DFT results

## Mg$_{4}$RhAg$_{2}$ (No. 166)
DFT (r2SCAN) results
states at the Fermi level: 0.40 per eV per atom

## Sr$_{3}$Ca$_{3}$V$_{4}$O$_{14}$ (No. 65)
DFT (r2SCAN) results
density of states within about 0.4 eV of the Fermi level: 0.305 states/eV per atom

## Ba3In2Sn2 (Immm)
DFT (r2SCAN) results
remark: metallic, and in good metals electrons carry most of the heat
bulk over shear modulus: 1.58
longitudinal sound speed: 3.28 km/s
transverse sound speed: 1.92 km/s
mean sound speed: 2.13 km/s
Debye temperature: 188 K
minimum lattice thermal conductivity: 0.35 W/(m K)

## Cs$_{2}$MoI$_{2}$Cl$_{4}$ (No. 139)
r2SCAN+U+rVV10 results
electron density of states mass: 5.6 m_e
effective density of conduction states at 300 K: 3.3e+20 per cm³
distance to the next conduction band of its spin: 1.11 eV
hole mass: 2.7 m_e
hole density of states mass: 3.7 m_e
effective density of valence states at 300 K: 1.8e+20 per cm³

## Cu$_{2}$CdGeTe$_{3}$Se (No. 121), substitutionally disordered alloy
hybrid DFT (HSE06) results
gaps to the conduction edge at other points (zone-boundary point k = (0.5, 0.5, 0)): 0.80 eV

## Zn(VO)$_{2}$(PO$_{4}$)$_{2}$ (No. 43)
r2SCAN+U results
other spins edge below the valence band top: 1.33 eV
other spins edge above the conduction band bottom: 0.84 eV

## CuCNS (No. 186)
DFT (r2SCAN) results
hole mass (harmonic mean over directions): 0.790 m_e

## 2H delafossite CuAlO$_{2}$
WC results
remark: doubtful
hole mass (harmonic mean over directions): 4.726 m_e
measured: CuAlO2 (delafossite 3R, R-3m): hole mass = 0.6 m_e (single crystal, in the basal plane, 300 K, ARPES)

## Sc2Cu2Sn (P4/mbm)
r2SCAN+SOC results
formation energy: -0.48 eV per atom

## Hf$_{2}$GeN(11-20) (No. 194), 4.8 Å film
PET-MAD-S 1.6 (machine-learned potential) results
surface energy: 1.95 J/m²

## Ba$_{4}$Bi$_{2}$O (No. 11)
r2SCAN+rVV10 results
gap slope with pressure: 200 meV/GPa
calculated gap slope with log volume: -4.16 eV
calculated least direct gap slope with log volume: -4.16 eV
hydrostatic bulk modulus: 20.9 GPa

## SrAcAl$_{3}$O$_{7}$ (No. 35), at 600 K
DFT (r2SCAN) results
lattice thermal conductivity within one 100 nm grain (a): 2.0 W/(m K)
lattice thermal conductivity within one 100 nm grain (b): 2.2 W/(m K)
lattice thermal conductivity within one 100 nm grain (c): 1.4 W/(m K)